HSE06 hybrid DFT predicts that BaCuGaP2 in Imma has a calculated E_g^dir of 0.76 eV and a crystal density of 5.32 g cm⁻³.
r²SCAN+U+rVV10 shifted to the HSE06 gap gives TlSr2MnCl8 in P2/m a refractive index at 589 nm at 31° to the c axis of 1.76, a refractive index at 589 nm for light polarized along b of 1.93 and a refractive index at 589 nm for light polarized at 33° to a of 2.07.
BEEF-vdW predicts that ScIrCoGa in F-43m has a calculated energy gap of 0.00 eV.
r²SCAN+rVV10 shifted to the HSE06 gap predicts that ScI2Br in Immm has a calculated blueshift of the absorption onset from the bandgap of 0.37 eV, a photon energy at which the direct absorption coefficient reaches 10 μm⁻¹ of 3.30 eV, an α_direct at λ = 589 nm of 0.00 per μm and a theoretical maximum power conversion efficiency of a 0.5 μm thick solar cell from direct absorption of 5.1 %.
r2SCAN meta-GGA gives Ca2Mg(BO3)2 in C2/m a gravimetric heat capacity at constant volume (298 K) of 0.818 kJ/(kg K).
MACE-MPA-0 (machine-learned potential) gives Cd-site Ag (AgCd) in CdIn2O4 in I41/amd (substituted fraction x = 1/4) a substitution energy E_sub of 2.57 eV.
r2SCAN meta-GGA gives Ga2TiO5 in C2/c an electron occupation of the 2p subshell per oxygen atom of 4.9 and a centroid of the occupied O 2p PDOS (E_VBM = 0) of -2.33 eV.
r²SCAN+rVV10 predicts that BaAg2Bi2 in I4/mmm has an unscreened free-carrier plasma energy ħω_p of 3.13 eV, a minimum unscreened ħω_p over polarizations of 3.06 eV, a lowest plasmon frequency of 10.53 eV, a solar absorptivity of the opaque material of 53 %, a luminous transmittance T_lum for a 10 nm thin film of 33 % and a width of the hyperbolic region of 0.00 eV.
MACE-MPA-0 (machine-learned potential) predicts that Ta8Co3C in P422 has a formation energy from the elements of -0.17 eV/atom.
r²SCAN+rVV10 gives the (310) surface plane of antiperovskite Mg3SbN a surface formation energy of 1.25 J m-2.
r2SCAN meta-GGA gives Ca3Zn3Si in C2/m a maximum ρλ over the transport axes of 48.2 ×10⁻¹⁶ Ω m².
TM gives BiO2 in C2/c (under uniaxial strain of +2% in the [001] direction) a volume per atom of 14.3 Å³ per atom. Measurements on unstrained BiO2 (C2/c) find a volume of 13.98 Å³/atom (diffraction).
r2SCAN meta-GGA gives CrPt6Al in P4/mmm a real part of the relative permittivity at 633 nm of -0.71 and an ε_2 at 633 nm of 29.
DFT (PBEsol) gives TiSiO4 in Cmmm a m_h* (harmonic average over directions) of 1.777 m₀, a Voigt–Reuss–Hill shear modulus of 149.7 GPa, a Young's modulus E in the Hill approximation of 375.9 GPa, a VRH Poisson's ratio of 0.256 and an aggregate compressional wave velocity V_P of 10.36 km/s.
r²SCAN+U predicts that HfV3O9 in Cc has an energy above the convex hull of 51 meV atom⁻¹, a crystal density of 3.61 g cm⁻³ and a formation energy E_f calculated with spin–orbit coupling (SOC) of -2.684 eV/atom.
DFT (PBEsol) predicts that IrNiCu in I4mm (at 10 GPa) has a lowest ω_opt(Γ) (< 0 if imaginary) of 156.1 1/cm.